Computed values

When Ta<sub>2</sub>CrFeRu<sub>2</sub> (C2/m) is calculated with DFT (r2SCAN) (remark: doubtful), the a-axis lattice constant is 8.426 Å, the b is 5.180 Å, the unit cell dimension c is 4.850 Å, the crystal density is 12.80 g/cm3, the mean nearest-neighbour distance is 2.577 Å and the β angle of the conventional unit cell is 124.5 °.
We ran rev-vdW-DF2 on cubic Sb<sub>2</sub>O<sub>3</sub> and found that its a-axis lattice constant is 11.186 Å. Experimentally, Sb2O3 (Fd-3m) has a = 11.152 Å (senarmontite, cubic, 299 K).
We ran DFT (r2SCAN) on SrCaFeSnO<sub>6</sub> (F-43m) and found that its a-axis lattice constant is 7.863 Å, its crystal density is 5.442 g/cm3 and its mean nearest-neighbour distance is 2.094 Å.
We ran DFT (r2SCAN) on Sc<sub>4</sub>Rh<sub>2</sub>AuCu (R-3m) and found that its a-axis lattice constant is 4.612 Å, its unit cell dimension c is 22.64 Å, its crystal density is 7.720 g/cm3, its mean nearest-neighbour distance is 2.776 Å and its shortest interatomic distance is 2.765 Å.
We ran DFT (r2SCAN) on W substituting for Cu in 2H-YCuO2 (P63/mmc) (1 in 8) and found that its a-axis lattice constant is 3.553 Å, its unit cell dimension c is 11.33 Å, its ⟨d⟩ from the doped site to its 2 NNs is 1.853 Å and its change in average atomic volume is 1.108 %.
When Hf substituting for Y in YVO4 (I41/amd) (1 in 6) is calculated with DFT (r2SCAN), the a-axis lattice constant is 7.058 Å, the unit cell dimension c is 6.269 Å, the ⟨d⟩ from the doped site to its 8 NNs is 2.231 Å and the change in average atomic volume is -2.438 %.
When InGa3AlSb5 (Cm) is calculated with DFT (r2SCAN), the a-axis lattice constant is 7.629 Å, the b is 4.405 Å, the unit cell dimension c is 18.18 Å, the crystal density is 5.271 g/cm3, the mean nearest-neighbour distance is 2.674 Å and the β angle of the conventional unit cell is 98.04 °.
We ran DFT (r2SCAN) on Ba(N3)2 (P21/m) and found that its a-axis lattice constant is 5.451 Å, its b is 4.389 Å, its unit cell dimension c is 9.634 Å and its β is 99.24 °. When Ba(N3)2 (P21/m) is measured, a = 5.448, b = 4.399, c = 9.613 Å (single crystal, single-crystal X-ray diffraction, on the paper's own axes).
We ran DFT (r2SCAN) on Sn3Bi2Se3Te3 (C2/m) (+1% biaxial strain in the (010) plane) and found that its a-axis lattice constant is 13.99 Å, its b is 6.085 Å, its unit cell dimension c is 8.723 Å, its crystal density is 6.618 g/cm3, its mean nearest-neighbour distance is 2.991 Å and its minimum first-shell distance around Sn is 2.889 Å.
When hcp Ho (P6<sub>3</sub>/mmc) is calculated with vdW-DF-cx, the a-axis lattice constant is 3.531 Å and the unit cell dimension c is 5.494 Å. Measurements on it find a = 3.577, c = 5.619 Å (hexagonal).
We ran DFT (r2SCAN) on TiVMo<sub>2</sub>O<sub>6</sub> (R3) (+2% uniaxial strain along [0001]) and found that its a-axis lattice constant is 4.855 Å, its unit cell dimension c is 15.45 Å, its crystal density is 6.109 g/cm3, its mean nearest-neighbour distance is 2.007 Å, its minimum first-shell distance around Ti is 1.972 Å and its distance from Ti to its farthest first-shell neighbor is 2.110 Å.
When MgCd<sub>3</sub>S<sub>2</sub>Te<sub>2</sub> (Cm) is calculated with DFT (r2SCAN), the a-axis lattice constant is 14.43 Å, the b is 4.373 Å, the unit cell dimension c is 7.546 Å, the crystal density is 4.837 g/cm3, the mean nearest-neighbour distance is 2.591 Å and the β angle of the conventional unit cell is 101.0 °.
When Pd3ZnO6 (Cmmm) is calculated with DFT (r2SCAN), the a-axis lattice constant is 7.118 Å, the b is 9.904 Å, the unit cell dimension c is 3.112 Å, the crystal density is 7.276 g/cm3 and the mean nearest-neighbour distance is 1.995 Å.
When hexagonal BN is calculated with r2SCAN+rVV10, the a-axis lattice constant is 2.502 Å, the unit cell dimension c is 6.461 Å, the crystal density is 2.352 g/cm3, the mean nearest-neighbour distance is 1.445 Å, the minimum first-shell distance around N is 1.445 Å and the distance from N to its farthest first-shell neighbor is 1.445 Å. In experiments on it, a = 2.504, c = 6.66 Å and the density is 2.27 g/cm³ (hexagonal, ceramic, sintered).
We ran DFT (r2SCAN) on nickel-site cobalt (Co<sub>Ni</sub>) in NiSi (Pmmn) (1 in 16) and found that its a-axis lattice constant is 2.968 Å, its b is 3.263 Å, its unit cell dimension c is 4.663 Å, its ⟨d⟩ from the doped site to its 6 NNs is 2.322 Å and its change in average atomic volume is -0.136 %.
When PbFCl-type BaClF is calculated with hybrid DFT (HSE06), the a-axis lattice constant is 4.411 Å and the unit cell dimension c is 7.272 Å. In the lab, it shows a = 4.394 Å.
We ran DFT (r2SCAN) on Bi<sub>2</sub>Te<sub>3</sub>O<sub>10</sub> (C2/c) (-2.25% biaxial strain in the (001) plane) and found that its a-axis lattice constant is 15.90 Å, its b is 7.651 Å, its unit cell dimension c is 8.289 Å, its crystal density is 6.760 g/cm3, its mean nearest-neighbour distance is 1.908 Å and its minimum first-shell distance around Bi is 2.207 Å.
We ran DFT (r2SCAN) on FeB (P-6m2) and found that its a-axis lattice constant is 2.632 Å, its unit cell dimension c is 2.673 Å, its crystal density is 6.901 g/cm3, its mean nearest-neighbour distance is 2.024 Å and its average bond length from Fe to its 6 closest atoms is 2.024 Å. As measured, FeB (Pnma) has a density of 6.75 g/cm³.
When W<sub>2</sub>Co<sub>3</sub>Al (Cmmm) (-3.6% biaxial strain in the (001) plane) is calculated with DFT (r2SCAN), the a-axis lattice constant is 4.067 Å, the b is 12.53 Å, the unit cell dimension c is 2.813 Å, the crystal density is 13.24 g/cm3, the mean nearest-neighbour distance is 2.399 Å and the minimum first-shell distance around Al is 2.303 Å.
We ran DFT (r2SCAN) on tin-site vanadium in chalcopyrite ZnSnAs<sub>2</sub> (I-42d) (1 in 8) and found that its a-axis lattice constant is 5.845 Å, its unit cell dimension c is 11.67 Å, its ⟨d⟩ from the doped site to its 4 NNs is 2.433 Å and its change in average atomic volume is -1.543 %.
When HfFe2Ge (Fm-3m) is calculated with DFT (r2SCAN), the a-axis lattice constant is 5.926 Å, the crystal density is 11.58 g/cm3 and the mean nearest-neighbour distance is 2.566 Å.
When strontium-site calcium (Ca<sub>Sr</sub>) (next to 10 Ag and 8 Zn) in Sr<sub>2</sub>Ag<sub>5</sub>Zn<sub>5</sub> (Pmmm) (1 in 4) is calculated with DFT (r2SCAN), the a-axis lattice constant is 4.482 Å, the b is 5.413 Å, the unit cell dimension c is 9.709 Å, the ⟨d⟩ from the doped site to its 18 NNs is 3.431 Å and the change in average atomic volume is -1.338 %.
We ran DFT (r2SCAN) on AlNbO4 (P21212) and found that its a-axis lattice constant is 4.495 Å, its b is 4.947 Å, its unit cell dimension c is 5.488 Å, its crystal density is 5.004 g/cm3 and its mean nearest-neighbour distance is 1.918 Å.
We ran DFT (r2SCAN) on Ba<sub>5</sub>ZnCd<sub>5</sub> (Amm2) and found that its a-axis lattice constant is 11.54 Å, its b is 6.285 Å, its unit cell dimension c is 10.77 Å, its crystal density is 5.586 g/cm3, its mean nearest-neighbour distance is 3.279 Å and its minimum first-shell distance around Zn is 2.837 Å.